DFT results

Compound  Symmetry  Case  measured  Theory  Remark  Result
rhombohedral Ag1 Cu2 Mn1  R-3m, No. 166  under 5 GPa  -  DFT-r2SCAN  -  a 4.227 angstrom; c 10.38 angstrom; mass density 8.989 g/cm3; mean nearest-neighbour (NN) spacing 2.587 angstrom; smallest first-neighbour distance of manganese 2.587 angstrom; longest Mn–X distance (X = first-shell neighbor) 2.603 angstrom
PdAuIn2  Fm-3m  -  -  DFT-r2SCAN  -  lowest zone-center optical phonon frequency (negative if imaginary) 69.98 cm^-1
tetragonal Hf1 Ni4 P2  P42/mnm, No. 136  -  -  DFT-r2SCAN  -  square root of the c-axis mean-square displacement (MSD) of Hf at 298 K 0.065 angstrom; √⟨u_⊥c²⟩ of Hf at 298 K 0.068 angstrom; square root of the c-axis mean-square displacement (MSD) of Ni at 298 K 0.070 angstrom; √⟨u_⊥c²⟩ of Ni at 298 K 0.072 angstrom; square root of the c-axis mean-square displacement (MSD) of P at 298 K 0.060 angstrom; √⟨u_⊥c²⟩ of P at 298 K 0.068 angstrom
trigonal Ba8 Nb4 O24 Ti3  P3m1, No. 156  -  -  DFT-HSE06  -  volume 14.0 Å³/atom
monoclinic ordered In0.6Ga0.4As  C2, No. 5  cell parameters taken from In3Ga2P5  -  DFT-HSE06  -  calculated band gap 1.44 eV
tetragonal Hf2 In5  P4/mbm, No. 127  -  -  Ziman's formula (on r2SCAN's electron-phonon coupling, with PBEsol's spin-orbit correction)  -  temperature coefficient of the phonon-limited resistivity at 300 K (r2SCAN, with any spin-orbit correction) 0.349 % per K
CH7N7O4  Pc  -  volume 9.59 Å³/atom (293 K, diffraction)  r2SCAN+D3(BJ)  -  volume 8.9 Å³/atom
(0 1 0) monoclinic In2 Se3 surface  Cc, No. 9  terminated by In over Se, from the bulk band edges  -  r2SCAN+rVV10  -  surface IP 6.36 eV
orthorhombic In1 La3 O6  Cmc21, No. 36  CB electrons  -  HSE06 + SOC  -  thermoelectric power at 300 K and a carrier density of 1e+18 cm⁻³ -414 μV K⁻¹; thermoelectric power at 300 K and a carrier density of 1e+19 cm⁻³ -223 μV K⁻¹; thermoelectric power at 300 K and a carrier density of 1e+20 cm⁻³ -75 μV K⁻¹
trigonal Bi1 H1 In1 Tl1  P3m1, No. 156  -  -  DFT-r2SCAN  -  directionally averaged hole effective mass (harmonic mean) 0.234 m_e
BaAu2F12  P-4m2  -  -  r2SCAN+rVV10 and r2SCAN  -  wavenumber of the most intense infrared band 630 cm^-1; infrared intensity IIR of the strongest IR-active phonon 630 km/mol; IR intensity summed over all modes 1621 km/mol; maximum polar-mode LO frequency ωLO 672 cm^-1
monoclinic Ba2 O10 Te3  C2/m, No. 12  -  -  DFT-r2SCAN  -  formation enthalpy -1.69 eV per atom
rhombohedral As1 La1 N1 Zn1  R3m, No. 160  -  -  DFT-r2SCAN  -  resistivity × MFP, worst axis 21.5 ×10⁻¹⁶ Ω m²
monoclinic Mg1 P4  P21/c, No. 14  at 600 kelvin  -  DFT-r2SCAN  -  κph ∥ a 3.1 W m-1 K-1; b-axis lattice thermal conductivity 3.7 W m-1 K-1; κL along c 4.2 W m-1 K-1
monoclinic As1 Au1 Ge1  C2, No. 5  H_{i} center, growth conditions giving the lowest defect formation energy  -  r2SCAN with HSE06 band edges  -  defect formation energy at the valence band maximum (q = +1) 1.28 eV; defect formation energy at the valence band maximum (q = 0) 1.73 eV; defect formation energy at the valence band maximum (q = -1) 2.83 eV
monoclinic N6 Y1 Zr5  C2/m, No. 12  -  -  DFT-r2SCAN  -  average net Bader charge per Y atom 1.81 e; average net Bader charge per Zr atom 2.01 e; average net Bader charge per N atom -1.97 e
tetragonal Eu1 Ir2 Si2  I4/mmm, No. 139  -  -  DFT-r2SCAN  -  average Bader volume of Eu 17.3 Å3; average Bader volume of Ir 21.6 Å3; average Bader volume of Si 12.5 Å3
non-crystalline GeSbS (atomic ratio Ge:Sb:S = 8:55:37)  -  -  -  r2SCAN+rVV10  a learned potential made the glass; its conductivities tend to be high  300 K min. thermal conductivity (Cahill-Pohl) 0.32 W m-1 K-1; Cahill–Pohl κ_min in the high-temperature limit 0.33 W m-1 K-1; vL 2.64 km s⁻¹; shear wave velocity 1.46 km s⁻¹
monoclinic Ge1 O8 Pb3  P2, No. 3  biaxially strained by -4.5% in the (001) plane  -  DFT-r2SCAN  -  volume 12.0 Å³/atom
Sr2Au3SnGe4  P-4m2  -  -  DFT-r2SCAN  -  average Bader volume of Sr 19.4 Å3; average Bader volume of Au 26.4 Å3; average Bader volume of Sn 24.5 Å3; average Bader volume of Ge 20.6 Å3
orthorhombic C3 N7 O3 Rb1  Pca21, No. 29  -  -  DFT-r2SCAN  -  distance to the convex hull 703 meV atom⁻¹; cohesion energy 4.63 eV per atom; mass density 2.33 g/cm3
tetragonal Rh1 Sn2  I4/mcm, No. 140  at 300 kelvin  -  DFT-r2SCAN  -  third-order anharmonic force in classically sampled thermal configurations as a percent of the harmonic force 20; four-phonon percentage of the total scattering rate of heat-carrying phonons 11; coherences' conductivity κC as a percentage of total lattice thermal conductivity 7
trigonal Al1 Ba2 F11 V2  P32, No. 145  -  -  r2SCAN+U shifted to the HSE06 gap  -  absorption threshold for vertical transitions at α = 1 μm⁻¹ 5.21 eV; calculated onset–gap separation (E_onset − E_gap) 1.40 eV; absorption threshold for vertical transitions at α = 10 μm⁻¹ 9.50 eV; direct absorption coefficient at 589 nm 0.00 per μm; maximum theoretical PV efficiency for a 0.5-micrometer-thick absorber (direct absorption only) 0.0 %
triclinic Cu2 Ge1 S3 Se1 Sr1  P1, No. 1  -  -  AM05  -  calculated band gap 0.84 eV